Task: estimate the r²SCAN result for Sc₃Au₂In (P4/mmm).
Answer: elastic constant C33 112.0 GPa, elastic constant C44 53.08 GPa, Poisson's ratio (Hill average) 0.329, longitudinal speed of sound in a polycrystal 4.085 km/s, transverse speed of sound in a polycrystal 2.061 km/s and elastic Debye temperature 251.5 K

Task: estimate the HSE result for RbK2Cu3Sb2 (R-3m).
Answer: elastic constant C33 36.36 GPa, elastic constant C44 14.51 GPa, Poisson's ratio (Hill average) 0.277, longitudinal speed of sound in a polycrystal 2.857 km/s, transverse speed of sound in a polycrystal 1.586 km/s and elastic Debye temperature 169.4 K

Task: estimate the r²SCAN result for In₃BN₂P₂ (P4̄m2).
Answer: elastic constant C33 194.2 GPa, elastic constant C44 75.95 GPa, Poisson's ratio (Hill average) 0.301, Vickers hardness (empirical estimate) 8.135 GPa, longitudinal speed of sound in a polycrystal 5.866 km/s and transverse speed of sound in a polycrystal 3.128 km/s

Task: estimate the GGA-PBEsol result for LaZnGa (P4/nmm).
Answer: elastic constant C33 92.51 GPa, elastic constant C44 25.69 GPa, Drude plasma energy (mean over directions) 3.299 eV, Drude plasma energy (in the basal plane) 3.804 eV, Drude plasma energy (along c) 1.925 eV and resistivity times mean free path, ρλ (mean over directions) 19.64 10⁻¹⁶ Ω m²

Task: estimate the GGA-PBE result for Mn₃Sn (P6₃/mmc).
Answer: elastic constant C33 217 GPa, elastic constant C44 34.6 GPa and elastic constant C66 66.7 GPa
Measurements on Mn3Sn (P63/mmc) find a C33 of 165.3 GPa (hexagonal kagome, antiferromagnetic, single crystal, 300 K, resonant ultrasound spectroscopy), a C44 of 52 GPa (hexagonal kagome, antiferromagnetic, single crystal, 300 K, resonant ultrasound spectroscopy) and a C66 of 50.8 GPa (hexagonal kagome, antiferromagnetic, single crystal, 300 K, resonant ultrasound spectroscopy).

Task: estimate the GGA-PBEsol result for ScRhAu2 (P4/mmm).
Answer: elastic constant C33 248.0 GPa, elastic constant C44 102.7 GPa, Poisson's ratio (Hill average) 0.325, longitudinal speed of sound in a polycrystal 4.403 km/s, transverse speed of sound in a polycrystal 2.241 km/s and elastic Debye temperature 295.8 K

Task: estimate the GGA-PBEsol result for La₃ZnSn₂ (P4/mmm).
Answer: elastic constant C33 81.27 GPa, elastic constant C44 34.34 GPa, Drude plasma energy (mean over directions) 3.530 eV, Drude plasma energy (in the basal plane) 3.797 eV, Drude plasma energy (along c) 2.923 eV and resistivity times mean free path, ρλ (mean over directions) 16.03 10⁻¹⁶ Ω m²

Q: What does r²SCAN give for Na₃CuCl₄ (I4̄2m)?
A: The elastic constant C33 is 23.95 GPa, the elastic constant C44 is 6.31 GPa, the Poisson's ratio (Hill average) is 0.430, the longitudinal speed of sound in a polycrystal is 3.643 km/s, the transverse speed of sound in a polycrystal is 1.275 km/s and the elastic Debye temperature is 144.9 K.

Task: estimate the GGA-PBEsol result for Ti₄WRu₃ (I4/mmm).
Answer: elastic constant C33 388.3 GPa, elastic constant C44 74.82 GPa, Poisson's ratio (Hill average) 0.320, longitudinal speed of sound in a polycrystal 5.959 km/s, transverse speed of sound in a polycrystal 3.065 km/s and elastic Debye temperature 419.4 K

Q: What does HSE give for TaTiSiC3 (P3m1)?
A: The elastic constant C33 is 379.4 GPa, the elastic constant C44 is 37.55 GPa, the Poisson's ratio (Hill average) is 0.341, the longitudinal speed of sound in a polycrystal is 6.794 km/s, the transverse speed of sound in a polycrystal is 3.341 km/s and the elastic Debye temperature is 481.4 K.

Task: estimate the HSE result for YSc4InN6 (P3m1).
Answer: elastic constant C33 416.6 GPa, elastic constant C44 122.6 GPa, Poisson's ratio (Hill average) 0.222, longitudinal speed of sound in a polycrystal 8.493 km/s, transverse speed of sound in a polycrystal 5.074 km/s and elastic Debye temperature 729.8 K

Task: estimate the HSEsol result for PbFeO(BO₃) (Pnma).
Answer: elastic constant C33 116 GPa, elastic constant C44 72.5 GPa and elastic constant C66 51.6 GPa

Task: estimate the r²SCAN result for Ni3Sb (P63/mmc).
Answer: elastic constant C33 287.1 GPa, elastic constant C44 52.09 GPa, Poisson's ratio (Hill average) 0.347, longitudinal speed of sound in a polycrystal 5.246 km/s, transverse speed of sound in a polycrystal 2.538 km/s and elastic Debye temperature 365.3 K

Q: What does GGA-PBEsol give for Fe₆C₃N₂ (R3̄m)?
A: The elastic constant C33 is 384.4 GPa, the elastic constant C44 is 104.7 GPa, the Poisson's ratio (Hill average) is 0.380, the longitudinal speed of sound in a polycrystal is 7.598 km/s, the transverse speed of sound in a polycrystal is 3.347 km/s and the elastic Debye temperature is 543.1 K.